DFT results

Q: What does DFT (r2SCAN) give for monoclinic AgCuF4 in P2_1/c (at a temperature of 300 K)?
A: The median phonon MFP for thermal transport is 7.5 nm, the v_median of heat-carrying phonons is 2.1 km s⁻¹ and the τ_median of heat-conducting phonons is 3.3 ps.

Q: What does r2SCAN+U+rVV10 give for orthorhombic Cs2CrBr2Cl2 in Cmce?
A: The mean Bader atomic volume of cesium is 37.4 Å³, the mean Bader atomic volume of chromium is 12.2 Å³, the mean Bader atomic volume of bromine is 41.5 Å³ and the mean Bader atomic volume of chlorine is 28.2 Å³.

Q: What does r2SCAN+rVV10 shifted to the HSE06 gap give for ZrSe2Cl12 in Fdd2?
A: The refractive index for 589 nm light polarised parallel to the a-axis is 2.17, the real part of the refractive index for E ∥ b at 589 nm is 2.17 and the nc(589 nm) is 2.21.

Q: What does HSEsol give for YNi2B2C in I4/mmm?
A: The bulk modulus K is 206 GPa.
Experiment gives it a bulk modulus of 180 GPa (body-centred tetragonal borocarbide, single crystal, resonant ultrasound spectroscopy).

Q: What does r2SCAN+rVV10 with HSE06 band edges give for SiO2 (01-11) [P3_221] covered by Ta5Si3 (110) [I4/mcm], lattice match 2 (remark: this method failed a lab check: a barrier's change between two metals on one substrate)?
A: The electron Schottky barrier is 3.16 eV and the hole Schottky barrier is 4.70 eV.

Q: What does DFT (r2SCAN) give for orthorhombic TlPbBr3 in Cmcm?
A: The average volume per atom is 35.2 Å^3/atom.

Q: What does DFT (r2SCAN) give for monoclinic Ca4Sn5Ge2 in P2/m?
A: The interband part of Im ε(ω) at a photon energy of 3 eV is 11 and the interband part of Im ε(ω) at a photon energy of 5 eV is 5.5.

Q: What does r2SCAN+rVV10 give for C5H4CuN2O4 in P21/c?
A: The first-neighbor distance r(N–H) is 1.03 angstrom, the first-neighbor distance r(C–H) is 1.08 angstrom, the first-neighbor distance r(C–O) is 1.24 angstrom, the first-neighbor distance r(C–N) is 1.33 angstrom and the first-neighbor distance r(Cu–N) is 1.94 angstrom.

Task: estimate the r2SCAN + spin-orbit coupling result for holes in monoclinic Na2Zn2O3 in P2_1/c.
Answer: maximum power factor divided by relaxation time at 300 K 8.6 ×10¹⁰ W/(m K² s), maximum power factor divided by relaxation time at 600 K 23 ×10¹⁰ W/(m K² s) and maximum power factor divided by relaxation time at 900 K 33 ×10¹⁰ W/(m K² s)

Q: What does hybrid DFT (HSE06) give for Pd interstitial migration in diamond-cubic silicon (net charge 0)?
A: The migration energy (Em) for three-dimensional transport is 0.15 eV.

Q: What does DFT (r2SCAN) give for orthorhombic Sc6Pd5Al in Cmmm?
A: The spectral position of the reflectivity minimum is 420 nm and the reflectivity at the dip is 29 %.

Q: What does DFT (r2SCAN) give for tetragonal V2CrFe in P4/mmm?
A: The mean Bader charge on vanadium atoms is 0.64 e, the mean Bader charge on chromium atoms is -0.31 e and the mean Bader charge on iron atoms is -0.98 e.

Task: estimate the DFT (r2SCAN) result for orthorhombic CaGa2Ge in Pnma.
Answer: ΔHf -0.39 eV per atom

Task: estimate the DFT (r2SCAN) result for tetragonal MnPt5Si in P4/mmm.
Answer: stiffness matrix element C11 317 GPa, stiffness matrix element C12 203 GPa, stiffness matrix element C13 166 GPa, stiffness matrix element C33 307 GPa, stiffness matrix element C44 87.1 GPa and stiffness matrix element C66 132 GPa

Task: estimate the DFT (r2SCAN) result for triclinic copper selenate in P-1 (at a temperature of 300 K).
Answer: cutoff frequency for 50% of the phonon heat transport 57 cm^-1

Q: What does DFT (r2SCAN) give for MgAl2S4 in Imma?
A: The shallow-donor binding energy in the hydrogenic effective-mass approximation is 49.0 meV, the effective donor Bohr radius aD is 13.6 angstrom and the ε_static (point-charge screening) is 10.7.

Task: estimate the DFT (r2SCAN) result for Na3Li2PuO6 in C2/m.
Answer: E_above_hull 8 meV per atom, atomisation energy per atom 4.46 eV per atom, ρ 5.20 g/cm3 and formation energy with SOC -2.290 eV per atom

Task: estimate the r2SCAN+rVV10 result for a Si3Ge (112) [P-4m2] [diamond structure (110)]/KErTe2 (10-14) [R-3m] junction.
Answer: separation work 0.689 J/m2, closest atomic contact across the interface 2.60 angstrom and interface dipole Δ 1.02 eV

Q: What does DFT (r2SCAN) give for tetragonal CoPd5Si3 in I-4m2?
A: The ΔHf is -0.54 eV per atom.

Q: What does LAK give for InAlP2 in I-42d?
A: The computed lowest direct band-gap energy E_dir is 2.403 eV.
Measurements on In0.5Al0.5P (zincblende random alloy, F-43m) find a smallest direct gap of 2.6 eV (film, low-temperature optical absorption).

Q: What does DFT (r2SCAN) give for trigonal Sr3Al2NpO9 in P-3m1?
A: The electron effective mass is 25.00 m_0.

Q: What does MVS give for a (001) film of Fe3Pt2 (about 9 Å thick ({100} on the underlying cubic axes), with Ru for the outermost Fe)?
A: The electronic density of states near the Fermi level (within about 0.2 eV) is 0.734 states/eV per atom, the spin polarisation near the Fermi level is -18.70 % and the maximum site-projected spin moment is 3.229 Bohr magnetons.

Task: estimate the r2SCAN+rVV10 with HSE06 band edges result for BaSrTi2O6 (100) [I4mm] [perovskite (110)] covered by Pd (100) [Fm-3m], lattice match 3 (remark: this method failed a lab check: a barrier's change between two metals on one substrate).
Answer: electron Schottky barrier 0.377 eV and hole Schottky barrier 2.93 eV

Task: estimate the TM result for tetragonal Sr4Sb2O in I4mm ((001)-plane biaxial strain: +2.4%) (remark: doubtful).
Answer: strain energy Es 10.33 meV per atom and average in-plane stress (tensile positive) 2.199 GPa